Ca2SiO4 [I4/mmm], at 16 GPa; DFT (PBEsol); GH: 130.2 GPa; E_VRH: 330.5 GPa; c11: 401.4 GPa; c12: 144.1 GPa; c13: 154.9 GPa; vs measured: Ca2SiO4 (phase not stated) at ambient pressure: Young's modulus 140 GPa
AlCuMgTe3 [Cm]; DFT (PBEsol); GH: 18.44 GPa; E_VRH: 49.12 GPa; Poisson's ratio (Voigt–Reuss–Hill average): 0.332; longitudinal sound velocity vl (polycrystalline): 3.921 km/s; transverse acoustic velocity vT in polycrystalline form: 1.968 km/s
Ir5RuSi4Ta2 [I4/mmm]; MACE-MPA-0 (machine-learned potential); GH: 105.0 GPa; E_VRH: 283.4 GPa; maximum phonon frequency at Γ (simulation cell): 375.5 cm^-1; mixing enthalpy with respect to P4/mmm TaRu3Si2 and P4/mmm TaIr3Si2: -36.59 meV/atom; Poisson's ratio (Voigt–Reuss–Hill average): 0.350; longitudinal sound velocity vl (polycrystalline): 5.453 km/s
CaMg2S3 [Immm]; PET-OMAD-S (machine-learned potential); GH: 45.07 GPa; E_VRH: 110.8 GPa; Poisson's ratio (Voigt–Reuss–Hill average): 0.229; longitudinal sound velocity vl (polycrystalline): 6.917 km/s; transverse acoustic velocity vT in polycrystalline form: 4.099 km/s; θD^el: 505.9 K
Bi2OSe2 [C2/m]; SevenNet-0+D3(BJ) (machine-learned potential); GH: 11.09 GPa; E_VRH: 30.39 GPa; Poisson's ratio (Voigt–Reuss–Hill average): 0.370
Cd5MgS4Te2 [P3m1]; PET-OMat-S (machine-learned potential); GH: 16.03 GPa; E_VRH: 43.01 GPa; c11: 65.51 GPa; c12: 35.56 GPa; c13: 32.55 GPa; c33: 73.95 GPa
CoMn3 [Fm-3m]; PET-OMat-S (machine-learned potential); GH: 61.45 GPa; E_VRH: 153.2 GPa; c11: 135.2 GPa; c12: 83.82 GPa; c44: 108.7 GPa; Poisson's ratio (Voigt–Reuss–Hill average): 0.247
Hg2Zn2Se3Te [Cm]; Stillinger-Weber (force field); GH: 23.37 GPa; E_VRH: 61.90 GPa; Poisson's ratio (Voigt–Reuss–Hill average): 0.324; longitudinal sound velocity vl (polycrystalline): 3.596 km/s; transverse acoustic velocity vT in polycrystalline form: 1.833 km/s; θD^el: 204.5 K
Sr2AuSb [Fm-3m]; DFT (PBEsol); GH: 25.51 GPa; E_VRH: 63.90 GPa; c11: 86.31 GPa; c12: 21.37 GPa; c44: 21.69 GPa
Pt5Au [P-62m]; EAM (force field); GH: 51.30 GPa; E_VRH: 144.3 GPa; c11: 357.7 GPa; c12: 239.9 GPa; c13: 195.2 GPa; c33: 339.5 GPa
AsNaSn [P6_3mc]; PET-OMat-S+D3(BJ) (machine-learned potential); GH: 17.96 GPa; E_VRH: 44.40 GPa; c11: 66.24 GPa; c12: 16.03 GPa; c13: 16.13 GPa; c33: 34.77 GPa
Al2Hf2Mo3Ta [C2]; SevenNet-l3i5 (machine-learned potential); GH: 64.32 GPa; E_VRH: 170.6 GPa; Poisson's ratio (Voigt–Reuss–Hill average): 0.326; longitudinal sound velocity vl (polycrystalline): 4.869 km/s; transverse acoustic velocity vT in polycrystalline form: 2.472 km/s; θD^el: 318.6 K
Co4NiPd [Amm2]; PET-OMat-S (machine-learned potential); GH: 80.24 GPa; E_VRH: 208.8 GPa; Poisson's ratio (Voigt–Reuss–Hill average): 0.301; longitudinal sound velocity vl (polycrystalline): 5.442 km/s; transverse acoustic velocity vT in polycrystalline form: 2.905 km/s; θD^el: 426.0 K
Cr4MoV4 [Cm]; SevenNet-l3i5 (machine-learned potential); GH: 51.14 GPa; E_VRH: 142.9 GPa; maximum phonon frequency at Γ (simulation cell): 292.4 cm^-1; mixing enthalpy with respect to C2/m V4Mo5 and C2/m V4Cr5: 8.438 meV/atom; Poisson's ratio (Voigt–Reuss–Hill average): 0.397; longitudinal sound velocity vl (polycrystalline): 6.380 km/s
Cd5HgTe6 [P31m]; PET-OMat-S (machine-learned potential); GH: 12.91 GPa; E_VRH: 34.16 GPa; c11: 50.90 GPa; c12: 26.63 GPa; c13: 18.88 GPa; c33: 58.62 GPa
Al3Fe2Ni3 [Amm2]; DFT (PBEsol); GH: 59.19 GPa; E_VRH: 159.8 GPa; maximum phonon frequency at Γ (simulation cell): 384.6 cm^-1; Poisson's ratio (Voigt–Reuss–Hill average): 0.349; longitudinal sound velocity vl (polycrystalline): 6.197 km/s; transverse acoustic velocity vT in polycrystalline form: 2.981 km/s
HgLi2SiTe4 [I-42m]; PET-OMat-S (machine-learned potential); GH: 12.14 GPa; E_VRH: 31.40 GPa; c11: 39.50 GPa; c12: 23.20 GPa; c13: 17.67 GPa; c33: 33.61 GPa
BaSrPBr [R3m]; DFT (PBEsol); GH: 15.20 GPa; E_VRH: 39.00 GPa; c11: 54.75 GPa; c12: 21.13 GPa; c13: 15.38 GPa
Ge (germanium); GFN1-xTB (tight binding); GH: 33.27 GPa; E_VRH: 86.06 GPa; c11: 104.4 GPa; c12: 51.96 GPa; c44: 39.01 GPa; Poisson's ratio (Voigt–Reuss–Hill average): 0.293; vs measured: shear modulus 56.4 GPa (treated as isotropic solid), Young's modulus 131.9 GPa (298 K), C11 129.2 GPa (single crystal, 293 K, ultrasonic), C12 48 GPa (single crystal, 300 K), C44 67.7 GPa (diamond, single crystal, 300 K), Poisson's ratio 0.28
AgInTe2 (silver indium telluride) [Pca2_1]; SevenNet-l3i5 (machine-learned potential); GH: 9.48 GPa; E_VRH: 25.99 GPa; maximum phonon frequency at Γ (simulation cell): 180.8 cm^-1; total energy with respect to the Pna21-ordered phase: 48.14 meV/atom; Poisson's ratio (Voigt–Reuss–Hill average): 0.371; longitudinal sound velocity vl (polycrystalline): 2.857 km/s; vs measured: AgInTe2 (diamond-like, I-42d): longitudinal speed of sound 3.159 km/s (ceramic, ultrasonic resonance interference)
AuGa3Rh [C2/m]; PET-MAD-S 1.6 (machine-learned potential) (remark: doubtful); GH: 32.66 GPa; E_VRH: 88.91 GPa; Poisson's ratio (Voigt–Reuss–Hill average): 0.361; longitudinal sound velocity vl (polycrystalline): 3.838 km/s; transverse acoustic velocity vT in polycrystalline form: 1.789 km/s; θD^el: 235.3 K
N3ScY2 [Cmc2_1]; MACE-MPA-0 (machine-learned potential) (remark: doubtful); GH: 53.24 GPa; E_VRH: 139.3 GPa; Poisson's ratio (Voigt–Reuss–Hill average): 0.309
CaO6Sr3Y2 [Cm]; MACE-MPA-0 (machine-learned potential); GH: 54.79 GPa; E_VRH: 131.7 GPa; maximum phonon frequency at Γ (simulation cell): 324.0 cm^-1; mixing enthalpy with respect to P-3m1 Ca2YO3 and P-3m1 Sr2YO3: 4.986 meV/atom; Poisson's ratio (Voigt–Reuss–Hill average): 0.202; longitudinal sound velocity vl (polycrystalline): 5.460 km/s
AgAlPtSc [F-43m], at the lattice parameters of ScPtCuAl; MACE-MPA-0 (machine-learned potential); GH: 38.03 GPa; E_VRH: 106.8 GPa; c11: 204.6 GPa; c12: 177.9 GPa; c44: 74.02 GPa; Poisson's ratio (Voigt–Reuss–Hill average): 0.405
BiGePSnZn [P1]; PET-MAD-S 1.6 (machine-learned potential); GH: 19.94 GPa; E_VRH: 52.78 GPa; maximum phonon frequency at Γ (simulation cell): 310.3 cm^-1; Poisson's ratio (Voigt–Reuss–Hill average): 0.324; longitudinal sound velocity vl (polycrystalline): 3.402 km/s; transverse acoustic velocity vT in polycrystalline form: 1.736 km/s
AuNi16Pd3V4 [P-43m]; PET-OMat-S (machine-learned potential); GH: 96.71 GPa; E_VRH: 248.6 GPa; maximum phonon frequency at Γ (simulation cell): 435.4 cm^-1; mixing enthalpy with respect to F-43m VPdNi4 and F-43m VAuNi4: -1.671 meV/atom; Poisson's ratio (Voigt–Reuss–Hill average): 0.285; longitudinal sound velocity vl (polycrystalline): 5.800 km/s
TaZr2C [Cmmm], on the lattice of TaTi2C; PET-OMat-S (machine-learned potential); GH: 69.98 GPa; E_VRH: 193.3 GPa; Poisson's ratio (Voigt–Reuss–Hill average): 0.381; longitudinal sound velocity vl (polycrystalline): 5.824 km/s; transverse acoustic velocity vT in polycrystalline form: 2.551 km/s; θD^el: 351.8 K
Ni2Pt7 [P-31m]; EAM (force field); GH: 70.36 GPa; E_VRH: 193.8 GPa; c11: 373.6 GPa; c12: 222.1 GPa; c13: 200.2 GPa; c33: 376.8 GPa
Mn6Zn7 [R-3m]; MACE-MPA-0 (machine-learned potential) (remark: not the ground state); GH: 38.15 GPa; E_VRH: 95.04 GPa; c11: 132.9 GPa; c12: 49.18 GPa; c13: 17.26 GPa; c33: 130.6 GPa
Mn2PbAl [P4/mmm]; MACE-MPA-0 (machine-learned potential) (remark: doubtful: it relaxed to a cell whose proportions differ from the given one's by over 8%); GH: 11.54 GPa; E_VRH: 32.80 GPa; c11: 73.11 GPa; c12: 63.22 GPa; c13: 63.85 GPa; c33: 103.6 GPa
AuCaCdGe2 [I-4m2]; MACE-MPA-0 (machine-learned potential); GH: 15.32 GPa; E_VRH: 42.53 GPa; c11: 90.92 GPa; c12: 41.18 GPa; c13: 51.94 GPa; c33: 99.42 GPa
As6Cu6Hf2Zr [P-31m]; PET-OMAD-S (machine-learned potential); GH: 17.77 GPa; E_VRH: 50.78 GPa; maximum phonon frequency at Γ (simulation cell): 261.1 cm^-1; mixing enthalpy with respect to P-3m1 Cu2HfAs2 and P-3m1 Cu2ZrAs2: 0.151 meV/atom; Poisson's ratio (Voigt–Reuss–Hill average): 0.429